Simulation summary

TeO2 [Fdd2]
functional: DFT-PBEsol
remark: doubtful: it relaxed to a cell whose proportions differ from the given one's by over 8%
min. optical phonon freq. at Γ (imag. as negative): 138.8 1/cm
mean clamped-ion dielectric constant: 5.063
isotropically averaged refractive index n(λ → ∞): 2.250
experiment: TeO2 (alpha, tetragonal paratellurite, P41212): electronic permittivity = 5.38 (single crystal, along c, 300 K, FT-IR reflectance); TeO2 (phase not stated): refractive index = 2.26 (at 633 nm, circularly polarised light)

NbWZr2S8 (niobium tungsten zirconium sulfide) [P3m1]
functional: HSE06+D3(BJ)
heat of formation: -1.31 eV atom⁻¹

antiperovskite Mg3BiN, point defect Bi_i
functional: DFT-HSE06
remark: further charges may be stable
ε(3+/+) − Ev: 0.29 eV
Ec − ε(3+/+): 0.97 eV

CsNiPu2Se4 (cesium nickel plutonium selenide) [Cmcm]
functional: r²SCAN+rVV10
heat of formation: -1.53 eV atom⁻¹

tetragonal Mo5Si3(110) on a trigonal HfSe2(0001) substrate
functional: r²SCAN+rVV10
closest atomic contact across the interface: 2.59 Å
interface dipole barrier: -0.45 eV

Zr6PtBi2 intermetallic [P-62m]
functional: SevenNet-l3i5 (machine-learned potential)
elastic stiffness constant C44: 34.46 GPa
frequency of the highest optical mode at Γ in the computed cell: 203.5 1/cm
Poisson's ratio (Hill): 0.397
polycrystalline longitudinal elastic wave velocity vl: 3.849 km/s
shear sound speed (polycrystalline): 1.591 km/s
θD from the mean sound velocity: 188.3 K

La12Co6Sb [Im-3]
functional: DFT-r2SCAN
DOS(EF) (with SOC): 0.64 per eV per atom

Sc4MnGe8 (scandium manganese germanide) [Pmm2]
functional: DFT-r2SCAN
Sc 3d PDOS at EF (states/eV/Sc atom): 0.56
Mn 3d PDOS at EF (states/eV/Mn atom): 0.81
Ge 4s PDOS at EF (states/eV/Ge atom): 0.028
Ge 4p PDOS at EF (states/eV/Ge atom): 0.23

CaRh4P3 (calcium rhodium phosphide) [P4/mmm]
functional: DFT-r2SCAN
Ca 3d PDOS at EF (states/eV/Ca atom): 0.18
Rh 4d PDOS at EF (states/eV/Rh atom): 0.44
P 3p PDOS at EF (states/eV/P atom): 0.20

Cu2Mg(PO4)2 [P1]
functional: DFT-r2SCAN
hole effective mass at 7° from the normal to the bc plane: 2.0 m_e
mh* (6° from b): 7.6 m_e

TlIn2UCl8 (thallium indium uranium chloride) [P2/m]
functional: r²SCAN+rVV10
CB effective mass mn* within the layers: 6.1 m_e
electron density-of-states effective mass: 4.6 m_e
effective density of states in the conduction band at room temperature: 2.5e+20 cm^-3
ΔE to next CB (same spin): 0.01 eV
spin splitting between the conduction band edges: 0.46 eV
effective mass of holes: 6.0 m_e

CdHgSe2 (cadmium mercury selenide) [Cm], (001)-plane biaxial strain: -0.75%
functional: DFT-r2SCAN
remark: without LO-TO splitting
top zone-centre optical mode: 183 1/cm

MoW3Te8 (molybdenum tungsten telluride) [P-1]
functional: rVV10
density of electronic states g(E) within roughly 0.4 eV on either side of the Fermi level: 0.309 states/eV per atom
E − E(Pm ordering): -0.206 meV per atom

Ta3NbMo8 intermetallic [Immm]
functional: DFT-r2SCAN
remark: metallic, and in good metals electrons carry most of the heat
ratio of bulk to shear moduli (K/G): 2.21
vl: 5.80 km/s
shear-wave speed cs: 3.08 km/s
average acoustic velocity: 3.44 km/s
T_Debye: 404 K
theoretical minimum κL: 1.0 W m-1 K-1

TiFe2Pt3 intermetallic [Pmmm]
functional: DFT-r2SCAN
absorption cross section per particle volume (C_abs/V) for a small sphere immersed in water, 400 to 700 nm: 11 μm²/μm³
absorption cross section per particle volume (C_abs/V) for a small sphere immersed in water, 700 to 1350 nm: 4.6 μm²/μm³

CdGeO3 ilmenite [R-3], 300 K
functional: DFT-r2SCAN
lattice thermal conductivity along the a axis: 9.6 W m-1 K-1
κL along b: 9.6 W m-1 K-1
lattice thermal conductivity along the c axis: 7.4 W m-1 K-1

La2Rh2Ga intermetallic [Cmce], (110) surface plane, slab thickness = 7.6 Å
functional: DFT-HSE06
density of electronic states g(E) within roughly 0.2 eV on either side of the Fermi level: 0.593 states/eV per atom

Ba3Sb2O [Pbam], holes
functional: r²SCAN+SOC
remark: The undoped crystal's own electrons and holes change the coefficient by 10 μV/K or more up to 10¹⁸ per cm³ at 600 K and up to 10¹⁹ at 900 K, and the second set's often at heavier doping and lower temperature too. Those values, of which some even have their sign reversed, hang on the gap, and on giving electrons and holes the same relaxation time. r2SCAN usually makes a gap too narrow. HSE06 gives these bands a gap of 0.90 eV
(S²σ/τ)_max at room temperature: 7.8 ×10¹⁰ W/(m K² s)
(S²σ/τ)_max at T = 600 K: 16 ×10¹⁰ W/(m K² s)
(S²σ/τ)_max at T = 900 K: 22 ×10¹⁰ W/(m K² s)

Sc2Ti4O9 (scandium titanium oxide) [Cc]
functional: r²SCAN+U
Sc-projected mean phonon frequency: 285 1/cm
Ti-projected mean phonon frequency: 279 1/cm
O-projected mean phonon frequency: 424 1/cm

Hg2TeI [Ima2]
functional: r²SCAN+rVV10
imaginary part of the dielectric constant due to interband transitions at 3 eV: 6.8
imaginary part of the dielectric constant due to interband transitions at 5 eV: 6.4

Cr8Ir intermetallic [I4/mmm]
functional: DFT-PBEsol
cell volume per atom: 11.6 Å3/atom

CdReO4I [C2/m]
functional: DFT-r2SCAN
cell volume per atom: 23.3 Å3/atom

Hf2ZrN [Cmmm]
functional: HISS
min. optical phonon freq. at Γ (imag. as negative): 115.0 1/cm

Ni3Si on Si(001), with segregated N
functional: r²SCAN with HSE06 band edges
remark: this method failed its lab check
Ec − EF at the interface: 0.62 eV
EF − Ev at the interface: 0.50 eV